Computed values

With r2SCAN, we obtain for VRh2Ir (space group Ama2) an average V Bader charge of 1.32 e, an average Rh Bader charge of -0.35 e and an average Ir Bader charge of -0.62 e. With r2SCAN+rVV10, we obtain for VRhGa (space group I4mm) a density of electronic states g(E) within roughly 0.2 eV on either side of the Fermi level of 0.741 states/eV per atom, an average Fermi velocity of 2.978 10⁵ m/s, a polarization-averaged intraband plasma energy of 4.000 eV, an intraband plasma frequency ω_p (E ∥ ab) of 3.463 eV, a free-carrier plasma energy in the c direction of 4.902 eV and a direction-averaged ρλ of 10.95 10⁻¹⁶ Ω m². With HISS, we obtain for C18H16N2O4 (space group P-1) (at p = 3 GPa) a calculated energy band gap of 3.55 eV. Calculations on Ru3Si (space group Fm-3m) with r2SCAN yield a magnetic moment of 0.78 μB per atom. Calculations on CrMn2Pt9 (space group P4/mmm) with r2SCAN with spin–orbit coupling yield an orbital moment of Cr for a-axis magnetisation of 0.128 Bohr magnetons and an orbital moment of Mn for a-axis magnetisation of 0.020 Bohr magnetons. With HISS, we obtain for Co5In2Ni (space group R3m) (ε_biax = +2% in the (10-10) plane, all other strains zero) (remark: doubtful: the cells may be in different spin or electronic states, so their differences needn't come from the stated change) a density of electronic states g(E) within roughly 0.2 eV on either side of the Fermi level of 0.178 states/eV per atom, a spin polarization ratio near the Fermi energy of 9.44 % and a largest local spin magnetic moment μ_spin of 2.369 Bohr magnetons. Calculations on K on the Cd site in KCdSb (space group P4/nmm) with HSE06 yield a charge-state transition level (0/−1) referenced to the VBM of 0.03 eV and a charge-state transition level (0/−1) under the CBM of 0.34 eV. Calculations on CaMg5Se6 (space group C2/m) (+1.6% (100) biaxial strain) with HSEsol yield a calculated smallest valence-to-conduction band gap at the same k-point of 3.037 eV. Calculations on MgPtF6 (space group R-3) with DD-RSH-CAM with spin-orbit coupling yield a calculated E_g^dir − E_g (DD-RSH-CAM) of 0.02 eV. Calculations on KBaBi (space group Pnma) (temperature: 600, bands: hse06, carriers: electrons, doping: 19) with strained cells' stresses (r2SCAN) yield a longitudinal modulus used as AMSET input of 35 GPa. With r2SCAN with HSE06 band edges, we obtain for a Ti-for-Ta substitution in Li7TaO6 (space group R3) (under the most favorable growth conditions for the defect) a defect formation energy at mid-gap of -0.28 eV. With PBEsol, we obtain for Sn2Ge4TeS5 (space group Pm) an E_form of -0.27 eV per atom. With r2SCAN with HSE06 band edges, we obtain for ErSi deposited on Si(111), with segregated Zn (remark: this method failed its lab check; 4f levels left out) an electron injection barrier of 0.44 eV and a hole injection barrier of 0.68 eV. With r2SCAN, we obtain for Rh6PdCu (space group C2/m) (+1.5% (001) biaxial strain) a longest Pd–X distance (X = first-shell neighbor) of 2.734 Å and an ε_zz (z normal to the (001) plane) of -1.303 %. With r2SCAN, we obtain for BaSrPuN3 (space group C2/c) a ⟨V_Bader⟩(Ba) of 27.4 Å³, a ⟨V_Bader⟩(Sr) of 18.1 Å³, a ⟨V_Bader⟩(Pu) of 18.4 Å³ and a ⟨V_Bader⟩(N) of 18.0 Å³. With r2SCAN, we obtain for PuGa (space group Immm) an average Pu Bader charge of 0.86 e and an average Ga Bader charge of -0.86 e. Calculations on Ti5MnRu6 (space group Immm) with r2SCAN yield a ρλ along the worst axis of 18.5 ×10⁻¹⁶ Ω m² and a transport spin polarization P_t of -26 %. Calculations on a (102)-oriented In2BiSb surface (space group I-42d) with r2SCAN+rVV10 yield a surface energy γ of 0.49 J/m2. With PET-OMat-S (machine-learned potential), we obtain for tetragonal SrRuO3 (space group I4/mcm) (+2.4% (100) biaxial strain) an energy relative to the unstrained structure of 10.79 meV/atom and a mean biaxial stress (tension positive) of 5.690 GPa. Calculations on CoTa2S6 (space group C2/m) with r2SCAN+rVV10 yield a B/G of 1.76, a longitudinal wave velocity of 3.74 km s⁻¹, a shear wave velocity of 2.13 km s⁻¹, a v_m of 2.37 km s⁻¹, a θ_D of 264 K and a theoretical minimum κ_L of 0.62 W/(m K). With r2SCAN+rVV10, we obtain for C13H15BrNO5Re (space group P-1) a ΔE(VB1–VB2) of 0.01 eV. With r2SCAN, we obtain for Pd7P (space group Aea2) an electric field gradient V_zz at P of -2.37 ×10²¹ V/m² and an asymmetry parameter η of the P EFG tensor of 0.24. With r2SCAN+rVV10 and r2SCAN, we obtain for BaAu2SnSe4 (space group I222) a highest longitudinal piezoelectric constant e of 0.00 C/m², an absolute hydrostatic piezoelectric constant d_h of 0.0 pC/N, a largest squared thickness coupling factor of 0.0 %, a largest thickness-shear coupling k² of 0.2 %, a largest effective e_31 of a substrate-clamped film of 0.08 C/m² and an energy-harvesting figure of merit FOM_max of 0.06 GPa. Calculations on V6NiPt (space group Pm-3) with r2SCAN yield a logarithmic volume derivative of the magnetic moment of 8.41 and a bulk modulus of 206 GPa. Calculations on Ni2PtS6 (space group C2/m) with r2SCAN and r2SCAN+rVV10 yield an electronic dielectric constant of 18.0, an ε_ion of 1.08, a refractive index of 4.25, a n_max − n_min of 1.568, a below-bandgap Fresnel reflectance of 0.383 and a clamped-ion polarisability of 33.0 Å³ per formula unit. Calculations on Cs2BiBr5 (space group Pnma) with r2SCAN+rVV10 yield a hull distance of 25 meV/atom, an E_coh of 2.93 eV per atom, a crystallographic density D_x of 4.91 g/cm3 and a formation energy with SOC of -1.439 eV per atom. With r2SCAN, we obtain for Sc12Cu6In (space group Im-3) a DOS at the Fermi level of 0.45 per eV per atom. With r2SCAN, we obtain for SrNiGe (space group Pnma) a bulk modulus B of 52 GPa. Calculations on a Cu-for-Pt substitution (site 2 of 3) in tetragonal Pt3Al (space group P4/mbm) (substitution level 1/24) with r2SCAN yield a cell parameter a of 5.450 Å, a unit-cell edge length c of 7.891 Å, an average distance from the impurity site to the 13 nearest atoms of 2.785 Å and a ΔV/V (per-atom volumes) of -0.658 %. With LDA (VWN), we obtain for AgLaRu2Ge2 (space group P4mm) a density of electronic states g(E) within roughly 0.2 eV on either side of the Fermi level of 0.302 states/eV per atom. With r2SCAN, we obtain for CoNi4 (space group R-3m) a mean α_L (1000 K) of 12.6 ×10⁻⁶ K⁻¹ and a mean α_L (1300 K) of 12.7 ×10⁻⁶ K⁻¹. With r2SCAN, we obtain for khatyrkite (CuAl2) a maximum phonon frequency of 333 1/cm, a centroid of the phonon DOS of 211 1/cm, a Debye temperature from the mean phonon frequency of 405 K, a largest phonon DOS gap of 0 1/cm, a ZPVE of 39.2 meV/atom and a mass-specific isochoric heat capacity at 298 K of 0.580 J g⁻¹ K⁻¹. In the lab, it shows a Debye temperature of 402 K (single crystal, from elastic constants, pulse-echo-overlap elastic constants at 4.2 K).